When SrMg$_6$Cu$_2$ [P4/mmm] is calculated with r2SCAN, the L* is 91, the CIELAB a* is 0.00, the b* (CIELAB color) is 0.00 and the CIE 1976 a,b chroma is 0.00.
When Re on CdS(10-10) is calculated with r2SCAN with HSE06 band edges (remark: this method failed a lab check: a barrier's change between two contacts on one III–V crystal; this method failed a lab check: a barrier's change between two nitrides or other such compounds on Si or Ge), the n-type barrier height is 0.0558 eV and the p-type barrier height is 2.11 eV.
When copper aluminum sulfide [P1] is calculated with PBEsol, the atomic volume is 18.1 Å^3/atom. In experiments on CuAlS2 (I-42d), the volume is 18.57 Å³/atom (diffraction).
We ran EAM (force field) on WCo$_7$ [Fm$\bar{3}$m] and found that its polycrystalline longitudinal sound velocity is 4.803 km/s, its v$_t$ (polycrystal) is 2.135 km/s and its elastic Debye temperature θ$_D$ is 314.5 K.
When Pt$_4$Zn$_3$In [I4/mmm] is calculated with r2SCAN, the ρλ along the worst axis is 16.3 ×10⁻¹⁶ Ω m².
When Li$_3$Pd$_4$Sb [Im$\bar{3}$m] is calculated with r2SCAN+rVV10, the net spin moment is 0.00 Bohr magnetons per atom.
We ran the Boltzmann equation for a metal (on r2SCAN's electron-phonon coupling, with PBEsol's spin-orbit correction) on titanium diantimonide [I4/mcm] and found that its electron mean free path λ at 300 K (r2SCAN, with any SOC correction) is 14.6 nm, its resistivity due to phonon scattering at 300 K, calculated with the r2SCAN functional and any correction for spin-orbit interaction is 55.14 μΩ cm, its ρ(300 K) for 8 nm × 8 nm wire (r2SCAN, SOC-corrected where applicable) is 106.5 μΩ cm, its electron transport relaxation time τ$_{tr}$ at 300 K (Drude model, r2SCAN, incl. any SOC correction) is 35.8 fs, its ratio of the largest to the smallest principal resistivity is 1.23 and its ρ$_{el}$-ph (T = 300 K, lowest-resistivity direction) is 48.33 μΩ cm.
When TiN (001) on CaF$_2$ (110) (fluorite type) is calculated with r2SCAN+rVV10 (remark: this method failed a lab check: a work of adhesion's change between two substrates), the separation work is 0.840 J m-2, the metal–substrate work of adhesion W$_a$ (not exceeding 2σ_metal) is 0.843 J m-2 and the θ$_c$ is 122 degrees.
We ran HSE06 on Hf3ZrSe8 [P1] (remark: doubtful: it includes the strain energy of another functional's geometry) and found that its mixing energy relative to ZrSe$_2$ and HfSe$_2$ in the Pca21 structure is -0.020 meV per atom.
We ran r2SCAN+rVV10 on Pb2ZnO2Cl2 [C2/m] (+1.5% biaxial strain in the (001) plane) and found that its energy relative to the unstrained structure is 2.838 meV per atom and its mean in-plane stress (negative in compression) is 1.603 GPa.
We ran r2SCAN+U+rVV10 on Rb$_3$NaFe$_2$Cl$_8$ [C2/m] and found that its energy separation to the next valence band of the same spin is 0.01 eV.
We ran r2SCAN with HSE06 band edges on nitrogen incorporated on the oxygen sublattice (N$_\text{O}$) in Sn$_7$GeO$_{16}$ [Immm] (site 8l at 0 0.19 0.38) (remark: further charges may be stable) and found that its number of unpaired electrons in the 0 charge state is 1 and its number of unpaired electrons in the -1 charge state is 0.00.
We ran HSE06 on PbSr$_3$S$_4$ [P4/mmm] (remark: without LO-TO splitting) and found that its highest phonon wavenumber at q = 0 (without LO–TO splitting) is 244 cm^-1.
We ran r2SCAN on Na3CaMg3AlF14 [R-3m] and found that its √⟨u_c²⟩ of Al at 298 K is 0.065 Å, its rms thermal displacement of Al atoms normal to the c axis at 298 K is 0.078 Å, its √⟨u_c²⟩ of F at 298 K is 0.101 Å and its rms thermal displacement of F atoms normal to the c axis at 298 K is 0.104 Å.
When RaNbF$_6$ [C2/m] is calculated with r2SCAN, the local magnetic moment on Nb is 0.48 Bohr magnetons.
We ran HSE06 on TiNiIrSn [I$\bar{4}$m2] (remark: doubtful: differences from other cells or methods may come from unequal k-meshes, smearings or other settings; without LO-TO splitting) and found that its highest phonon wavenumber at q = 0 (without LO–TO splitting) is 253 cm^-1.